Calculated properties

Formula	Symmetry	Case	experimental value	Method	Result
cubic double perovskite barium yttrium tantalate	-	-	-	r2SCAN	clamped-ion dielectric permittivity ε(∞) 4.27
monoclinic metaboric acid (HBO2)	Cc, No. 9	-	HBO2 (P21/c): volume = 8.79 Å³/atom (183 K, diffraction)	r²SCAN+D4	cell volume per atom 6.8 A^3/atom
hexagonal La3MgAlS7 (lanthanum magnesium aluminum sulfide)	P63, No. 173	-	-	HSE06	theoretical min. direct gap 3.64 eV; mass density 4.16 g/cm3; energy above the convex hull of competing phases -13 meV per atom
trigonal TiNbN2 (titanium niobium nitride)	P-3m1, No. 164	-	-	AM05	electronic density of states near the Fermi level (within about 0.2 eV) 0.371 states/eV per atom
rhombohedral KLa2H2S2	R-3m, No. 166	-	-	r2SCAN	heat of formation -1.55 eV per atom
InScZnO4	R3m	-1% biaxial strain in the (0001) plane	-	LDA	lattice strain perpendicular to the (0001) planes 0.856 %
orthorhombic CsWSbO6	Ima2, No. 46	-	-	PBEsol, Reuss's bound at 300 K	B_R (300 K, PBEsol) 110 GPa
monoclinic Ac2Mo3Si4 (actinium molybdenum silicide)	P21/c, No. 14	-	-	r2SCAN	cell volume per atom 20.4 A^3/atom
2H-LiTaS2	-	-	-	r²SCAN+rVV10	heat of formation -1.47 eV per atom
monoclinic sodium nickelate	-	j: 0.3, double counting: following, kelvin: 600	-	PBEsol+DMFT at 600 K with J = 0.3 eV	spectral weight on magnetic ions normalised to the total at the poorer edge of the DMFT energy gap, assigned 0 if there is no gap or a broad band sets it 57 %
orthorhombic Ba2MgAs2 (barium magnesium arsenide)	Cmc21, No. 36	-	-	PBE	magnetic moment 0.00 Bohr magnetons per atom
hexagonal KTaTe2 (potassium tantalum telluride)	P63/mmc, No. 194	temperature: 300, doping: 19	-	r2SCAN	conductivity effective mass m*_c for 10¹⁹ cm⁻³ n-type doping at 300 K 0.63 m_0; N_v*K* (n-type, 10¹⁹ cm⁻³, 300 K) 13.1; maximum n-type power factor at 300 K (τ = 10 fs) 38.2 μW/(cm K²); n-type PF_max (best axis, 300 K, τ = 10 fs) 42.3 μW/(cm K²); thermoelectric power factor (PF) anisotropy ratio, best/worst axis, with electron doping optimized for the best axis (T = 300 K) 1.2; conductivity effective mass m*_c for 10¹⁹ cm⁻³ p-type doping at 300 K 0.58 m_0
stishovite (SiO2)	P42/mnm	-	-	r2SCAN	direction-averaged hole mass m_h (harmonic mean) 1.237 m_0
PbZrCl2	P-3m1	-	-	r²SCAN+rVV10	lowest of the three principal plasma energies 0.01 eV; total solar absorptance of a smooth, flat surface 50 %; plasmonic figure of merit −ε′/ε″ at 1550 nm 5.09; 1550 nm reflectivity 74 %; polarization contrast in reflectance at 1550 nm 65 points
monoclinic K3CoAs2 (potassium cobalt arsenide)	C2/m, No. 12	-	-	r2SCAN	mass density 2.98 g/cm3; energy above the convex hull of competing phases 125 meV per atom; cohesive energy per atom 2.51 eV per atom; density of states at the Fermi energy 0.19 per eV per atom
rhombohedral Ba2ScTaS6 (barium scandium tantalum sulfide)	R-3, No. 148	(11-20) facet, t_film = 10.6 Å	-	WC	valence band maximum below the vacuum level 5.74 eV